At the PET-OMAD-S (machine-learned potential) level, KHgAs (space group P63/mmc, no. 194) shows an incompressibility of 29 GPa. At the r2SCAN+rVV10 level, hexagonal Li2O2 (space group P63/mmc, no. 194) shows an incompressibility of 84 GPa. Measurements on it find a bulk modulus of 94.77 GPa (powder, synchrotron XRD in a diamond anvil cell to 57 GPa). According to r2SCAN+rVV10, CaC3Cl2 (space group P-3m1, no. 164) has an incompressibility of 52 GPa. At the r²SCAN level, Pd2Sb (space group P-62m) shows an incompressibility of 137 GPa. According to PET-OMAD-S (machine-learned potential), B20 CoSi (under 3 GPa) has an incompressibility of 240 GPa. As measured, CoSi (P213) at ambient pressure has a bulk modulus of 207 GPa. According to r²SCAN, Ac2O3 (space group P-3m1, no. 164) has an incompressibility of 108 GPa. According to r2SCAN+rVV10, KNbV2O8 (space group P-3m1, no. 164) has an incompressibility of 45 GPa. At the r2SCAN+rVV10 level, AuIn2SnP3 (space group P3m1, no. 156) shows an incompressibility of 64 GPa. At the PET-OMat-S (machine-learned potential) level, ZrNbCN (space group I41md, no. 109) shows an incompressibility of 256 GPa. At the PET-OMAD-S (machine-learned potential) level, TlBiS2 (space group R-3m) (at 2 GPa) shows an incompressibility of 51 GPa. In experiments on TlBiS2 (R-3m), the bulk modulus is 37.65 GPa (powder, equation of state under pressure). At the PET-OMAD-S (machine-learned potential) level, SnSi7 (space group R3m, no. 160) shows an incompressibility of 78 GPa. According to r²SCAN, Zr3AlN (space group Cmcm, no. 63) has an incompressibility of 146 GPa.